Simulation summary

[PET-OMAD-S (machine-learned potential)] Cu3Ir [#221]: α_V/3 (300 K) = 12.64 ppm/K, mean Gruneisen parameter ⟨γ⟩ (300 K) = 2.281, Cp (300 K) = 96.84 J/(mol K), entropy S at T = 298.15 K = 135.24 J/(mol K)
[r²SCAN+rVV10, harmonic] Ra2CaCl6 [#189]: ω_upper/ω_lower of the lowest phonon gap (r2SCAN, 1 if none) = 1, r2SCAN zero-point vibrational energy = 23.9 meV per atom, lattice vibrational entropy (r2SCAN, T = 298 K) = 361.8 J/(mol K), harmonic heat capacity C_V at 298 K (r2SCAN) = 216.0 J/(mol K)
[DFT-PBEsol] beta-lithium nitride (Li3N) [#194]: entropy S at T = 298.15 K = 58.32 J/(mol K) [measured: Li3N (P6/mmm): standard entropy 63 J/(mol K)]
[PBEsol, harmonic] RbKNaSb [F-43m], element: Na: ω_upper/ω_lower for the first phonon band gap (PBEsol, 1 if none) = 1.19, phonon zero-point energy (ZPE) with the PBEsol functional = 16.4 meV per atom, vibrational entropy at 298 K (PBEsol) = 198.0 J/(mol K), average Na vibrational frequency (PBEsol) = 114 cm-1, average force constant of the Na atoms from DFT-PBEsol = 19 N/m, single-axis r.m.s. vibration amplitude of sodium at 0 K calculated with the PBEsol functional = 0.0863 Å
[a learned potential, harmonic, on a structure that the potential relaxed and DFT didn't] disodium cyanamide (Na2CN2) [#139]: upper edge divided by lower edge of the lowest-frequency gap in the phonon spectrum computed with a machine-learning force field (1 without a gap) = 1.99, MLIP zero-point energy E_ZPE = 85.2 meV per atom, S_vib (298 K, MLIP) = 110.5 J/(mol K)
[a learned potential, quasi-harmonic to first order, at constant pressure, on a structure that the potential relaxed and DFT didn't] LiDyPdBi [F-43m]: heat capacity at constant pressure at 300 K by a learned potential = 100.0 J/(mol K)
[DFT-PBEsol] NbRu2Al [#225], pressure: 9 GPa: lowest optical phonon frequency at Γ (imaginary shown as negative) = 220.6 cm-1, α_V/3 (300 K) = 5.099 ppm/K, mean Gruneisen parameter ⟨γ⟩ (300 K) = 1.657, Cp (300 K) = 90.04 J/(mol K), entropy S at T = 298.15 K = 98.04 J/(mol K)
[DFT-PBEsol] AlB2-type ScB2 [P6/mmm]: lowest optical phonon frequency at Γ (imaginary shown as negative) = 427.6 cm-1, α_V/3 (300 K) = 5.654 ppm/K, linear thermal expansivity normal to the c-axis at 300 K = 4.321 ppm/K, linear thermal expansion coefficient parallel to the c axis at 300 K = 8.320 ppm/K, mean Gruneisen parameter ⟨γ⟩ (300 K) = 1.240, Cp (300 K) = 48.87 J/(mol K) [measured: linear thermal expansion coefficient 7.1 10⁻⁶/K (293 to 873 K, average over directions), linear thermal expansion coefficient 4.9 10⁻⁶/K (along c, 303 to 1373 K)]
[PBEsol, quasi-harmonic to first order, at constant pressure] RaZrO3 [#221]: constant-pressure heat capacity at 300 K calculated with PBEsol = 106.5 J/(mol K)
[DFT-PBEsol] Ba3SrCl8 [Pm-3m]: mean high-frequency relative permittivity = 3.042, α_V/3 (300 K) = 22.43 ppm/K, mean Gruneisen parameter ⟨γ⟩ (300 K) = 1.777, Cp (300 K) = 299.9 J/(mol K), entropy S at T = 298.15 K = 481.4 J/(mol K), mean long-wavelength refractive index = 1.744
[PET-OMAD-S (machine-learned potential)] In4As3N [#215]: α_V/3 (300 K) = 5.002 ppm/K, mean Gruneisen parameter ⟨γ⟩ (300 K) = 0.645, Cp (300 K) = 184.96 J/(mol K), entropy S at T = 298.15 K = 283.76 J/(mol K)
[r²SCAN+rVV10, harmonic, at constant volume] CsCuMgTe2 [#119], element: Cu: harmonic heat capacity C_V at 298 K (r2SCAN) = 120.5 J/(mol K)
[a learned potential, harmonic, at constant volume, on a structure that the potential relaxed and DFT didn't] YNiH3 [Cmcm], element: Ni: harmonic phonon heat capacity at 298 K calculated with a machine-learned potential = 61.0 J/(mol K)
[DFT-PBEsol] rock-salt potassium iodide (KI): α_V/3 (300 K) = 41.02 ppm/K, mean Gruneisen parameter ⟨γ⟩ (300 K) = 1.584, Cp (300 K) = 52.16 J/(mol K), entropy S at T = 298.15 K = 106.76 J/(mol K) [measured: linear thermal expansion coefficient 40.8 10⁻⁶/K (293 K), Grüneisen parameter 1.63 (298 K, thermal expansion), heat capacity 52.93 J/(mol K) (298 K), standard entropy 106.32 J/(mol K) (298.15 K)]
[DFT-PBEsol] hcp hafnium (Hf) [#194]: lowest optical phonon frequency at Γ (imaginary shown as negative) = 79.74 cm-1, α_V/3 (300 K) = 6.409 ppm/K, mean Gruneisen parameter ⟨γ⟩ (300 K) = 1.148, Cp (300 K) = 25.18 J/(mol K), entropy S at T = 298.15 K = 44.94 J/(mol K) [measured: linear thermal expansion coefficient 5.9 10⁻⁶/K (α (hcp), 273 to 873 K, isotropic average), Grüneisen parameter 0.98, heat capacity 6.15 cal/(mol K) (hcp, 298.15 K), standard entropy 43.58 J/(mol K) (298 K)]
[DFT-PBEsol] thallium bismuth selenide (TlBiSe2) [#166]: lowest optical phonon frequency at Γ (imaginary shown as negative) = 46.43 cm-1, α_V/3 (300 K) = 19.25 ppm/K, mean Gruneisen parameter ⟨γ⟩ (300 K) = 1.729, Cp (300 K) = 101.08 J/(mol K), entropy S at T = 298.15 K = 202.48 J/(mol K)
[PBEsol, harmonic] TiVSi4 [#22]: ω_upper/ω_lower for the first phonon band gap (PBEsol, 1 if none) = 1, phonon zero-point energy (ZPE) with the PBEsol functional = 55.0 meV per atom, vibrational entropy at 298 K (PBEsol) = 116.4 J/(mol K), harmonic C_v(298 K) from PBEsol = 125.4 J/(mol K)
[r²SCAN+rVV10, harmonic, at constant volume] KNa2AgBr4 [#119], element: Ag: harmonic heat capacity C_V at 298 K (r2SCAN) = 194.4 J/(mol K)
[DFT-PBEsol] Li3AgCl4 [#221] (remark: doubtful): mean Gruneisen parameter ⟨γ⟩ (300 K) = 2.245, Cp (300 K) = 204.88 J/(mol K)
[PET-OMAD-S (machine-learned potential)] θ-Al2Cu [#140]: lowest optical phonon frequency at Γ (imaginary shown as negative) = 133.2 cm-1, α_V/3 (300 K) = 18.21 ppm/K, linear thermal expansivity normal to the c-axis at 300 K = 17.31 ppm/K, linear thermal expansion coefficient parallel to the c axis at 300 K = 20.01 ppm/K, mean Gruneisen parameter ⟨γ⟩ (300 K) = 2.093, Cp (300 K) = 71.43 J/(mol K) [measured: linear thermal expansion coefficient 16.1 10⁻⁶/K, heat capacity 73.56 J/(mol K) (290 to 373 K, mean over 17-100 C)]
[PET-MAD, harmonic (on a structure that the potential relaxed and DFT didn't)] zinc indium sulfide (ZnIn2S4) [#74], element: Zn: upper edge divided by lower edge of the lowest-frequency gap in the phonon spectrum computed with a machine-learning force field (1 without a gap) = 1.05, MLIP zero-point energy E_ZPE = 35.1 meV per atom, S_vib (298 K, MLIP) = 228.2 J/(mol K), harmonic phonon heat capacity at 298 K calculated with a machine-learned potential = 160.3 J/(mol K), MLIP-predicted mean zinc phonon frequency = 108 cm-1
[DFT-PBE] AuIn2 [#225], pressure: 4 GPa: lowest optical phonon frequency at Γ (imaginary shown as negative) = 121.8 cm-1, α_V/3 (300 K) = 14.88 ppm/K, mean Gruneisen parameter ⟨γ⟩ (300 K) = 1.960, Cp (300 K) = 75.90 J/(mol K), entropy S at T = 298.15 K = 138.90 J/(mol K)
[a learned potential, quasi-harmonic to first order, at constant pressure, on a structure that the potential relaxed and DFT didn't] YTiGe [#129]: heat capacity at constant pressure at 300 K by a learned potential = 71.1 J/(mol K)
[DFT-PBEsol] NbGa3 [I4/mmm]: entropy S at T = 298.15 K = 129.12 J/(mol K)
[PET-OMAD, quasi-harmonic to first order, at constant pressure, on a structure that the potential relaxed and DFT didn't] CaZn2Si2 [I4/mmm]: heat capacity at constant pressure at 300 K by a learned potential = 119.0 J/(mol K)
[PET-MAD, harmonic, at constant volume, on a structure that the potential relaxed and DFT didn't] CuSnTaS5 [#11]: harmonic phonon heat capacity at 298 K calculated with a machine-learned potential = 180.8 J/(mol K)
[a learned potential, quasi-harmonic to first order, at constant pressure, on a structure that the potential relaxed and DFT didn't] h-indium manganite (MnInO3) [#185]: heat capacity at constant pressure at 300 K by a learned potential = 97.5 J/(mol K)
[PET-OMAD-S (machine-learned potential)] ordered Mg0.5Cd0.5S [#156]: lowest optical phonon frequency at Γ (imaginary shown as negative) = 36.78 cm-1, α_V/3 (300 K) = 4.136 ppm/K, linear thermal expansivity normal to the c-axis at 300 K = 4.972 ppm/K, linear thermal expansion coefficient parallel to the c axis at 300 K = 2.462 ppm/K, mean Gruneisen parameter ⟨γ⟩ (300 K) = 0.449, Cp (300 K) = 45.34 J/(mol K)
[PET-OMAD-S (machine-learned potential)] 4H-Ge [P63/mmc], started as P63/mmc: lowest optical phonon frequency at Γ (imaginary shown as negative) = 48.00 cm-1, α_V/3 (300 K) = 10.04 ppm/K, linear thermal expansivity normal to the c-axis at 300 K = 8.138 ppm/K, linear thermal expansion coefficient parallel to the c axis at 300 K = 13.85 ppm/K, mean Gruneisen parameter ⟨γ⟩ (300 K) = 1.115, Cp (300 K) = 23.42 J/(mol K) [measured: Ge (Fd-3m): linear thermal expansion coefficient 5.7 10⁻⁶/K (300 K), linear thermal expansion coefficient 5.75 10⁻⁶/K (273 to 373 K), Grüneisen parameter 0.785 (295 K, from compiled thermal expansion); Ge (diamond, Fd-3m): linear thermal expansion coefficient 6 10⁻⁶/K (298 K), heat capacity 23.4 J/(mol K) (298 K)]
[PBEsol, harmonic] thallium pyrovanadate (Tl4V2O7) [#164]: ω_upper/ω_lower for the first phonon band gap (PBEsol, 1 if none) = 1.22, phonon zero-point energy (ZPE) with the PBEsol functional = 51.4 meV per atom, vibrational entropy at 298 K (PBEsol) = 458 J/(mol K), harmonic C_v(298 K) from PBEsol = 265 J/(mol K)
[DFT-PBEsol] calcium cyanamide (CaCN2) [#166]: lowest optical phonon frequency at Γ (imaginary shown as negative) = 249.3 cm-1, Cp (300 K) = 68.92 J/(mol K), entropy S at T = 298.15 K = 71.12 J/(mol K) [measured: heat capacity 83.2 J/(mol K) (F5_1, 298 K), standard entropy 81.6 J/(mol K) (F5_1, 298 K)]
[r²SCAN, harmonic] Pd2Au [Pnma], element: Au: ω_upper/ω_lower of the lowest phonon gap (r2SCAN, 1 if none) = 1, r2SCAN zero-point vibrational energy = 23.3 meV per atom, lattice vibrational entropy (r2SCAN, T = 298 K) = 118.8 J/(mol K), centroid of the Au-projected phonon DOS calculated with r2SCAN = 105 cm-1, gold mean force constant ⟨F⟩ calculated with r2SCAN = 146 N/m, r2SCAN rms vibrational amplitude of Au per Cartesian direction at 0 K = 0.0311 Å